Band gap, by material and method

Ba3Ta2Se9 (P21/c)
- calculated, PBE0: 2.58 eV
- calculated, DFT (PBE): 1.29 eV
- calculated, DFT (LDA): 0.99 eV
- measured: 1.6 eV (monoclinic Ba3TM2Se9 type, powder, 298 K, UV-vis diffuse reflectance)

Ni3V2O8 (Cmce)
- calculated, hybrid DFT (HSE06): 3.90 eV
- calculated, DFT (PBE): 0.99 eV
- calculated, GW (G0W0@r2SCAN): 3.27 eV
- measured: 2.35 eV (Kagome staircase, commensurate antiferromagnetic state, single crystal, 1.6 K, optical absorption)
- measured: 2.29 eV (Kagome staircase, single crystal, 300 K, optical absorption)

SrSn4 (Cmcm)
- calculated, DFT (PBEsol): 0.00 eV
- calculated, DFT (PBE): 0.00 eV
- calculated, DFT (r2SCAN): 0.00 eV
- measured: 0 eV (a metal, no gap)

EuCdGeSe4 (Ama2)
- calculated, DFT (PBE): 0.13 eV
- calculated, DFT (LDA): 0.09 eV
- calculated, hybrid DFT (HSE06): 1.88 eV
- measured: 2.25 eV

Co(SCN)2 (C2/m)
- calculated, DFT (PBE): 0.00 eV
- calculated, DFT (LDA): 0.00 eV
- calculated, DFT (r2SCAN): 0.79 eV
- measured: 3.2 eV (powder, diffuse reflectance)

BaCu2Se2 (Pnma)
- calculated, hybrid DFT (HSE06): 1.73 eV
- calculated, DFT (PBEsol): 0.55 eV
- calculated, DFT (r2SCAN): 0.99 eV
- measured: 1.8 eV (powder, 295 K, diffuse reflectance)
- measured: 1.63 eV (diffuse reflectance)

stibnite Sb2S3 (Pnma)
- calculated, hybrid DFT (HSE06): 1.82 eV
- calculated, DFT (PBEsol): 1.18 eV
- calculated, GW (G0W0@r2SCAN): 1.92 eV
- measured: 1.7 eV (orthorhombic stibnite, single crystal, optical absorption)
- measured: 1.78 eV (298 K, direct)

Y2Fe3Si5 (P4/mnc)
- calculated, DFT (r2SCAN): 0.00 eV
- measured: 0 eV (tP40 (Fe3Sc2Si5 type), a metal, no gap)

PbTaSe2 (P-6m2)
- calculated, DFT (PBE): 0.00 eV
- calculated, DFT (LDA): 0.00 eV
- calculated, hybrid DFT (HSE06): 0.00 eV
- measured: 0 eV (a metal, no gap)

perovskite-type YRh3B (Pm-3m)
- calculated, DFT (r2SCAN): 0.00 eV
- calculated, DFT (LDA): 0.00 eV
- calculated, DFT (PBE): 0.00 eV
- measured: 0 eV (a metal, no gap)

o-MoRuP
- calculated, hybrid DFT (HSE06): 0.00 eV
- calculated, r2SCAN+rVV10: 0.00 eV
- calculated, DFT (r2SCAN): 0.00 eV
- measured: 0 eV (Co2P type, a metal, no gap)

C24H56BiI9N4 (P-1)
- calculated, hybrid DFT (HSE06): 2.80 eV
- calculated, DFT (PBEsol): 2.10 eV
- calculated, DFT (LDA): 2.07 eV
- measured: 1.58 eV (optical gap, absorption onset)